DFT results

## L12 InAg3, uniaxially strained by +1% along [111]
DFT-PBEsol results
remark: doubtful: the k-mesh, or the interpolation on it, may be too coarse
softest optical mode frequency at q = 0 (negative if unstable): 96.02 cm^-1

## PdTe [P42/mmc]
DFT-r2SCAN results
incompressibility: 72 GPa

## HfSc2MgO6 [P-6m2, no. 187]
DFT-r2SCAN results
hole effective mass (harmonic mean over directions): 1.255 m0

## Ni12FeCr3 [P4/mmm, no. 123]
DFT-r2SCAN results
atomic volume: 11.0 Å³ per atom

## TiPt2Cu [P4/mmm]
DFT-r2SCAN results
shear modulus: 60 GPa
E: 166 GPa

## Cs5RuO4F2 [Amm2]
r2SCAN+rVV10 results
E_f: -1.92 eV atom⁻¹

## CrAsSe [P213], neutral H interstitial, 24-atom cell
PBEsol+DMFT results
maximum long-time d-shell magnetic moment in the paramagnetic phase: 3.352 μB
maximum equal-time d-shell moment: 3.558 μB

## Rb2KLiTe2 [Ibam]
r2SCAN+rVV10 results
atomic volume: 38.0 Å³ per atom

## Li4SeO5 [C2/c, no. 15]
DFT-r2SCAN results
E_f: -1.73 eV atom⁻¹

## Ba2SrWO6 [C2/m]
DFT-HSE06 results
calculated bandgap: 4.32 eV

## Co9ZrHf2 [R-3m, no. 166]
DFT-r2SCAN results
E_f: -0.19 eV atom⁻¹

## SnAlGa6 [P4/mmm, no. 123]
DFT-r2SCAN results
main component Vzz of the EFG tensor at Al: 0.36 ×10²¹ V/m²
quadrupole asymmetry parameter for aluminum: 0.00
magnitude of CQ(Al): 1.27 MHz
max. NQR freq. (Al): 0.381 MHz
main component Vzz of the EFG tensor at Sn: 13.7 ×10²¹ V/m²
quadrupole asymmetry parameter for tin: 0.00

## amorphous Ta58Pb36Nb6 oxide
r2SCAN+rVV10 results
remark: a learned potential made the glass
density: 7.81 g/cc

## RuGa2O7 [P2_1/c, no. 14]
r2SCAN+rVV10 results
E_f: -1.41 eV atom⁻¹

## ordered TiSe0.5S1.5 [R-3m, no. 166]
r2SCAN+rVV10 results
main component Vzz of the EFG tensor at Se: -2.68 ×10²¹ V/m²
quadrupole asymmetry parameter for selenium: 0.00
main component Vzz of the EFG tensor at S: -1.76 ×10²¹ V/m²
quadrupole asymmetry parameter for sulfur: 0.21
magnitude of CQ(S): 2.95 MHz
max. NQR freq. (S): 1.49 MHz

## SbP3Se9 [Cc, no. 9]
r2SCAN+rVV10 results
E_hull: 104 meV atom⁻¹
crystal binding energy relative to isolated atoms: 2.92 eV atom⁻¹
density: 3.95 g/cc
formation energy with SOC: -0.013 eV atom⁻¹

## HfV4Mo [Cmmm], on the lattice of TiV4Mo
PET-OMat-S (machine-learned potential) results
polycrystalline shear modulus in the Voigt-Reuss-Hill approximation: 46.76 GPa
isotropic Young's modulus in the Voigt–Reuss–Hill (VRH) scheme: 130.2 GPa
polycrystalline Poisson's ratio ν (Hill average): 0.392
polycrystalline longitudinal elastic wave velocity vl: 5.339 km/s
transverse acoustic velocity vT in polycrystalline form: 2.252 km/s
θD from the mean sound velocity: 312.0 K

## Cu3N [Pm-3m]
HSE06+SOC results
Seebeck coefficient at zero doping and 600 K with 1/τ(E) ∝ DOS(E): -330 μV/K
Seebeck coefficient at zero doping and 900 K with 1/τ(E) ∝ DOS(E): -374 μV/K

## LaAs2 [I4_1/amd, no. 141]
DFT-r2SCAN results
unscreened Drude plasma energy: 4.78 eV
minimum unscreened plasma energy over polarizations: 1.10 eV
first (lowest) plasmon energy: 15.46 eV
αs (opaque sample): 45 %
width of the photon-energy range with hyperbolic dispersion: 0.42 eV

## ZnSrPF [P4/nmm, no. 129], praseodymium substituting for strontium (Pr_Sr)
r2SCAN with HSE06 band edges results
remark: further charges may be stable; 4f levels left out
trap level Et − Ev (+1/0): 1.70 eV
trap depth Ec − Et (+1/0): 0.02 eV

## Sc2(SO4)3 [R-3c]
DFT-r2SCAN results
main component Vzz of the EFG tensor at Sc: 0.41 ×10²¹ V/m²
quadrupole asymmetry parameter for scandium: 0.00
magnitude of CQ(Sc): 2.20 MHz
max. NQR freq. (Sc): 0.472 MHz
main component Vzz of the EFG tensor at S: 0.89 ×10²¹ V/m²
quadrupole asymmetry parameter for sulfur: 0.19

## MoIn2O6 [P4_2/mnm, no. 136], indium self-interstitial (In_i)
DD-RSH-CAM results
trap level Et − Ev (+3/+2): 2.42 eV
trap depth Ec − Et (+3/+2): 0.69 eV

## Ag5LaBa2Se6 [C2/m, no. 12], electron carriers
HSE06+SOC results
Seebeck coefficient (1e+18 cm⁻³ doping, 900 K): -603 μV/K
Seebeck coefficient (1e+19 cm⁻³ doping, 900 K): -405 μV/K
Seebeck coefficient (1e+20 cm⁻³ doping, 900 K): -210 μV/K
Seebeck coefficient (1e+21 cm⁻³ doping, 900 K): -61 μV/K

## Bi4Ba6O [P4/mnc, no. 128]
r2SCAN+rVV10 results
shear modulus: 19.3 GPa
E: 47.3 GPa
Poisson coefficient: 0.22
density: 6.50 g/cc
bulk modulus under hydrostatic loading: 28.6 GPa
elastic anisotropy index Aᵁ: 0.06

## SnP [P4/mmm, no. 123]
DFT-r2SCAN results
interband contribution to ε2 at 3 eV: 16
interband contribution to ε2 at 5 eV: 6.8

## VRuBi [P4/nmm]
r2SCAN+rVV10 results
ε1 at 633 nm: 9.0
imaginary part of the dielectric function at 633 nm: 28

## scheelite-type VYO4
DFT-PBEsol results
atomic volume: 11.6 Å³ per atom
experiment: VYO4 (I41/amd): volume 13.28 Å³/atom (diffraction)

## IrAlBiO6 [P-31c, no. 163]
DFT-r2SCAN results
magnitude of CQ(Al): 0.995 MHz
max. NQR freq. (Al): 0.293 MHz
main component Vzz of the EFG tensor at O: 7.56 ×10²¹ V/m²
quadrupole asymmetry parameter for oxygen: 0.47
magnitude of CQ(O): 4.68 MHz
max. NQR freq. (O): 1.35 MHz

## YZnPO [P4/nmm]
DFT-HSE06 results
calculated Eg^dir: 2.03 eV
calculated SOC-corrected band gap: 2.01 eV

## Sn2Hf2S7Se [P3m1, no. 156]
GW (G0W0 from r2SCAN) results
calculated lowest direct band-gap energy E_dir: 2.263 eV

## BaSe2F10 [C2/c]
r2SCAN and r2SCAN+rVV10 results
highest LO frequency of the IR-active modes: 662 cm^-1

## VTlO2F2 [P2_1/m, no. 11]
DFT-HSE06 results
calculated bandgap: 2.82 eV